ordered ZnS<sub>0.5</sub>Te<sub>0.5</sub> in #156 by DFT (PBEsol) => volume 23.5 Å3/atom
Nb<sub>2</sub>C in #164 by DFT (PBEsol) => elastic stiffness constant C<sub>33</sub> 427.8 GPa, elastic stiffness constant C<sub>44</sub> 32.62 GPa, isotropically averaged Drude plasma energy 3.188 eV, bare in-plane plasma frequency ω<sub>p</sub>,ab 3.160 eV, free-carrier plasma energy in the c direction 3.245 eV, direction-averaged ρλ 19.48 10⁻¹⁶ Ω m²
Zr<sub>4</sub>CN<sub>3</sub> in #166, wavelength: 800, thickness: 10 by DFT (PBEsol) => b* 47, CIE 1976 a,b chroma 48, solar absorptance of a flat surface 28 %, luminous transmittance in daylight (10 nm film) 72 %, width of the energy window where the principal components of Re ε differ in sign 0.00 eV, variation of reflectance R with polarisation at 800 nm 1 points
ZrSiC2 in R3m by DFT (PBEsol) => volume 13.2 Å3/atom
Na<sub>2</sub>CdSiO<sub>4</sub> in #31 by r2SCAN meta-GGA => optical dielectric constant 2.78, frequency of the lowest Γ-point optical mode 64 cm⁻¹, highest zone-centre vibrational frequency including the LO shift 967 cm⁻¹
B20 CoSi in #198 by PET-OMAD-S (machine-learned potential) => shear modulus (VRH average) 120.0 GPa, Hill Young's modulus E<sub>H</sub> 305.8 GPa, elastic stiffness constant C<sub>11</sub> 380.4 GPa, elastic stiffness constant C<sub>12</sub> 148.9 GPa, elastic stiffness constant C<sub>44</sub> 122.9 GPa, Poisson's ratio ν<sub>H</sub> in the Hill approximation 0.275; vs observed: C11 354.3 GPa (single crystal, 6.5 K, sound velocities), C12 131.3 GPa (single crystal, 300 K), C44 118.5 GPa (single crystal, 6.5 K, sound velocities)
InGaAlP<sub>3</sub>(0 1 0) surface in #44, 4.0-Å-thick slab by HSE06@PBE => surface ionization potential (IP) 5.97 eV
Rb4Cu5O10 in Fmmm by r2SCAN meta-GGA => maximum atomic magnetic moment μ<sub>max</sub> 0.09 Bohr magnetons, magnetisation μ<sub>0M</sub> 0.04 T, magnitude of the spin polarisation of the Fermi-level density of states 98 %, lowest energy among non-FM spin configurations, referenced to FM 9 meV per magnetic atom
AlBPSb in #156 by DFT-LDA => average electron effective mass 0.26 mₑ
Pt3CuAl8 in Pm-3m by r2SCAN meta-GGA => photon-energy span of the optically clear window above the lowest-lying plasmon mode 0.00 eV, width of the energy window where the principal components of Re ε differ in sign 0.00 eV, CIE 1976 a,b chroma 40, CIELAB L* 92, redness (a*) -8, b* 39
TlVMoCl<sub>6</sub> in #156 by r2SCAN+U => formation energy from the elements -1.37 eV per atom
TaNbSi in #156 by MACE-MPA-0 (machine-learned potential) => volume 17.2 Å3/atom
Sc<sub>3</sub>Ir in #62 by r2SCAN meta-GGA => density 6.35 g/cm^3, E<sub>compound</sub> − E<sub>competing</sub> phases 36 meV atom⁻¹, atomisation energy per atom 5.47 eV per atom, electronic density of states at the Fermi level N(E<sub>F</sub>) 0.59 per eV per atom
Ti<sub>4</sub>Mo<sub>2</sub>CN in #164 by DFT (PBEsol) => softest optical mode frequency at q = 0 (negative if unstable) -50.64 cm⁻¹
Be in #194, -1.2% strain applied along the [0001] axis by optB88-vdW => product of resistivity and electron mean free path along the c direction 23.32 10⁻¹⁶ Ω m², elastic strain energy 1.364 meV atom⁻¹, uniaxial tensile stress (negative in compression) -4.248 GPa
Cs<sub>2</sub>PbMnF<sub>6</sub> in #194 by r2SCAN+U => formation energy from the elements -2.87 eV per atom
Nb<sub>2</sub>AsC MAX phase by DFT (PBE) => near-Fermi-level density of states (DOS, window half-width ≈ 0.2 eV) 0.364 states/eV per atom
NaScS<sub>2</sub> in #166 by r2SCANh => calculated E<sub>gap</sub> 2.70 eV
CsPb<sub>2</sub>F<sub>5</sub> in #140 by DFT (PBE) => magnetic moment per atom 0.00 Bohr magnetons per atom
GdRh4Pb in F-43m by r2SCAN meta-GGA => density 12.27 g/cm^3, E<sub>compound</sub> − E<sub>competing</sub> phases 22 meV atom⁻¹, atomisation energy per atom 5.17 eV per atom, electronic density of states at the Fermi level N(E<sub>F</sub>) 0.87 per eV per atom
RbLiS in #129 by PET-OMAD-S (machine-learned potential) => bulk modulus B<sub>0</sub> 26 GPa
ScAl<sub>2</sub>GaN<sub>4</sub> in #166 by PET-OMAD-S+D3(BJ) (machine-learned potential) => shear modulus (VRH average) 173.6 GPa, Hill Young's modulus E<sub>H</sub> 418.5 GPa, elastic stiffness constant C<sub>11</sub> 499.7 GPa, elastic stiffness constant C<sub>12</sub> 122.8 GPa, elastic stiffness constant C<sub>13</sub> 84.90 GPa, elastic stiffness constant C<sub>33</sub> 547.2 GPa
delafossite CuAlO2 in R-3m, -3% biaxial strain in the (0001) plane, other dimensions held by PET-OMat-S (machine-learned potential) => elastic strain energy 22.78 meV atom⁻¹, direction-averaged in-plane stress σ<sub>ip</sub> (positive for tension) -12.67 GPa
K2HgO2 in I4/mmm by DFT (PBEsol) => volume 20.8 Å3/atom; vs observed: volume 21.42 Å³/atom (diffraction)